Simulation summary

monoclinic hafnia, complex of Hf-site Si and N in an interstitial position (Si_{Hf}–N_{i}) | r2SCAN meta-GGA (remark: N_i can rearrange into a lower defect) | pair binding energy (energy cost of separating the pair) for Si_{Hf}× + N_{i}••• -> (Si_{Hf}–N_{i})••• 2.31 eV | pair binding energy (energy cost of separating the pair) for Si_{Hf}× + N_{i}•• -> (Si_{Hf}–N_{i})•• 1.83 eV | pair binding energy (energy cost of separating the pair) for Si_{Hf}× + N_{i}• -> (Si_{Hf}–N_{i})• 1.52 eV | pair binding energy (energy cost of separating the pair) for Si_{Hf}× + N_{i}′ -> (Si_{Hf}–N_{i})′ 1.38 eV
Sr2RuTaO6 (space group Fm-3m) | r2SCAN meta-GGA | density of states at the Fermi energy 0.32 per eV per atom
Sb2TeS2 (space group R3m, #160) | r2SCAN+rVV10 | conduction-band density-of-states effective mass 1.8 mₑ | effective density of states at the conduction band edge at 300 K 6.2e+19 cm⁻³ | energy separation between the two lowest conduction bands 0.42 eV | hole effective mass mh* 0.38 mₑ | density-of-states mass md* for holes 1.3 mₑ | 300 K effective density of valence-band states NV 3.8e+19 cm⁻³
IrIn2Na2O6 (space group C2/m, #12) | r2SCAN meta-GGA | principal EFG component Vzz at the Na site -0.77 ×10²¹ V/m² | EFG asymmetry (Na) 0.42 | magnitude of the Na quadrupole coupling constant 1.93 MHz | position of the highest-frequency peak in the sodium NQR spectrum 0.991 MHz | principal EFG component Vzz at the In site 9.52 ×10²¹ V/m² | EFG asymmetry (In) 0.09
SnIrMg (space group F-43m, #216) | r2SCAN meta-GGA | Im ε_inter at ħω = 3 eV 8.9 | Im ε_inter at ħω = 5 eV 5.7
MnBPO (space group Pmc21) | r2SCAN+U and HSE06 | high-frequency relative permittivity 7.58 | ionic contribution to the dielectric constant 7.99 | real part of the refractive index 2.75 | birefringence Δn 0.084 | normal-incidence reflectance below the band gap 0.218 | electronic polarizability αe 8.38 Å³ per formula unit
VTaP2 (space group P-3m1) | DFT (PBEsol) | formation energy per atom -0.92 eV/atom
eulytine-type bismuth germanate (100) grown on monoclinic tantalum oxynitride (100) | r2SCAN+rVV10 | W_sep 1.54 J m⁻² | shortest film–substrate distance 1.92 Å | dipole potential step across the interface -0.904 eV
stannite CZTS, uniaxial strain ε = +1.5% along [100] | DFT (PBEsol) (remark: without LO-TO splitting) | highest optical phonon frequency at Γ 341 cm⁻¹; vs expt.: unstrained Cu2ZnSnS4 (I-4): highest zone-centre phonon = 352 cm⁻¹ (single crystal, polarised Raman scattering)
BiSnSr4 (space group P4/mmm, #123) | r2SCAN meta-GGA | reflectivity (450 nm) 38 % | reflectivity (550 nm) 32 % | reflectivity (633 nm) 31 % | reflectivity (650 nm) 30 %
AlAuHf (space group P-62m, #189) | r2SCAN meta-GGA | number of electrons in occupied 5d states per Hf atom 3.0 | band center ε_5d − EF of occupied Hf states -2.92 eV | number of electrons in occupied 5d states per Au atom 9.4 | band center ε_5d − EF of occupied Au states -6.41 eV | number of electrons in occupied 3p states per Al atom 2.6 | band center ε_3p − EF of occupied Al states -3.95 eV
NaKPH (space group P3m1, #156) | r2SCAN+D3(BJ)-ATM | cell volume per atom 22.4 Å^3/atom
IrMgAsO6 (space group P-31c, #163) | r2SCAN meta-GGA | mean combined spin moment of each Ir atom and the polarization it induces 1.95 μ_B
AlIrFeHf (space group F-43m, #216), Fe-57 Moessbauer spectrometry | r2SCAN meta-GGA | isomeric shift of Fe referred to alpha iron 0.34 mm/s | iron quadrupole splitting Δ 0.00 mm/s
Cu2TlO2 (space group Imma, #74) | r2SCAN meta-GGA | B0 62 GPa
RuSi2 (space group Cmce) | a fit to the RPA's screening (on r2SCAN's bands) | screening wavenumber 1.44 Å⁻¹